## Ga3 Ge4 Zn1 (space group Imm2, no. 44)
PET-OMAD-S (machine-learned potential) results
remark: doubtful: it relaxed to a cell whose proportions differ from the given one's by over 8%; without LO-TO splitting
highest phonon wavenumber at q = 0 (without LO–TO splitting): 176 1/cm

## Ag3 Rb1 S2 (space group C2/m, no. 12)
r2SCAN results
remark: without LO-TO splitting
highest phonon wavenumber at q = 0 (without LO–TO splitting): 274 1/cm

## ordered Nb2CSe0.5S0.5Te (space group Cm, no. 8)
rVV10 results
remark: without LO-TO splitting
highest phonon wavenumber at q = 0 (without LO–TO splitting): 563 1/cm

## cadmium selenide (CdSe) (space group R3m, no. 160)
r2SCAN results
remark: without LO-TO splitting
highest phonon wavenumber at q = 0 (without LO–TO splitting): 199 1/cm

## Cr3Si-type V3Pt, (001) plane strained biaxially by +2.4%
HSE06 results
remark: without LO-TO splitting
highest phonon wavenumber at q = 0 (without LO–TO splitting): 293 1/cm

## Ba1 Ga2 Te4 (space group Cccm, no. 66), lattice fixed to that of SrGa2Te4
r2SCAN results
remark: without LO-TO splitting
highest phonon wavenumber at q = 0 (without LO–TO splitting): 240 1/cm

## trigonal selenium (space group P3121, no. 152)
r²SCAN+rVV10 results
remark: without LO-TO splitting
highest phonon wavenumber at q = 0 (without LO–TO splitting): 231 1/cm
lab value: highest zone-centre phonon 29.5 meV (trigonal, A1 mode, Raman)

## Br1 H1 I1 Sc1 (space group R3m, no. 160)
rVV10 results
remark: without LO-TO splitting
highest phonon wavenumber at q = 0 (without LO–TO splitting): 892 1/cm

## RbGa3 (space group I-4m2)
r2SCAN results
remark: without LO-TO splitting
highest phonon wavenumber at q = 0 (without LO–TO splitting): 269 1/cm

## Ag2 Al4 Ni1 (space group R-3m, no. 166)
PET-OMat-S (machine-learned potential) results
remark: without LO-TO splitting
highest phonon wavenumber at q = 0 (without LO–TO splitting): 274 1/cm

## calcium orthostannate (Ca2SnO4) (space group Cmce, no. 64)
HSE06 results
remark: without LO-TO splitting
highest phonon wavenumber at q = 0 (without LO–TO splitting): 759 1/cm

## magnesium nitride (Mg3N2) (space group P63/mmc, no. 194)
HSE06 results
remark: without LO-TO splitting
highest phonon wavenumber at q = 0 (without LO–TO splitting): 696 1/cm

## NiIn2 (space group Fm-3m), -1% biaxial strain in the (001) plane
r2SCAN results
remark: without LO-TO splitting
highest phonon wavenumber at q = 0 (without LO–TO splitting): 185 1/cm

## rock salt indium monotelluride, (111) plane strained biaxially by -2.4%
PBEsol results
remark: without LO-TO splitting
highest phonon wavenumber at q = 0 (without LO–TO splitting): 96 1/cm

## Pb1 S5 Sn4 (space group R-3m, no. 166)
LDA results
remark: without LO-TO splitting
highest phonon wavenumber at q = 0 (without LO–TO splitting): 232 1/cm

## Al1 Mo2 W1 (space group P42/mmc, no. 131)
EAM (force field) results
remark: without LO-TO splitting
highest phonon wavenumber at q = 0 (without LO–TO splitting): 330 1/cm

## RuCu3Al4 (space group P4/mmm)
r2SCAN results
remark: without LO-TO splitting
highest phonon wavenumber at q = 0 (without LO–TO splitting): 420 1/cm

## Be1 H1 Sb1 Sr1 (space group P3m1, no. 156)
PBEsol results
remark: without LO-TO splitting
highest phonon wavenumber at q = 0 (without LO–TO splitting): 1464 1/cm

## As3 In4 N1 (space group R3m, no. 160), (0001) plane strained biaxially by -1.6%
r2SCAN results
remark: without LO-TO splitting
highest phonon wavenumber at q = 0 (without LO–TO splitting): 499 1/cm

## zinc selenide (ZnSe) (space group Fm-3m, no. 225), +3% biaxial strain parallel to (001), zero out-of-plane strain
PET-OMat-S (machine-learned potential) results
remark: without LO-TO splitting
highest phonon wavenumber at q = 0 (without LO–TO splitting): 24 1/cm
lab value: unstrained ZnSe (zinc blende, F-43m): highest zone-centre phonon 205 cm⁻¹ (powder, 300 K, Raman scattering)

## ordered TiAuAl0.5In0.5 (space group P-4m2, no. 115)
PBEsol results
remark: without LO-TO splitting
highest phonon wavenumber at q = 0 (without LO–TO splitting): 292 1/cm

## C1 Ge2 Si4 Sn1 (space group Cm, no. 8), (001) plane strained biaxially by -1.5%
PET-OMat-S (machine-learned potential) results
remark: without LO-TO splitting
highest phonon wavenumber at q = 0 (without LO–TO splitting): 705 1/cm

## Ag2CdSiSSe3 (space group Cm), +2% biaxial strain in the (001) plane
SevenNet-0 (machine-learned potential) results
remark: without LO-TO splitting
highest phonon wavenumber at q = 0 (without LO–TO splitting): 432 1/cm

## laurionite-type lead hydroxyiodide
r2SCAN results
remark: without LO-TO splitting
highest phonon wavenumber at q = 0 (without LO–TO splitting): 3721 1/cm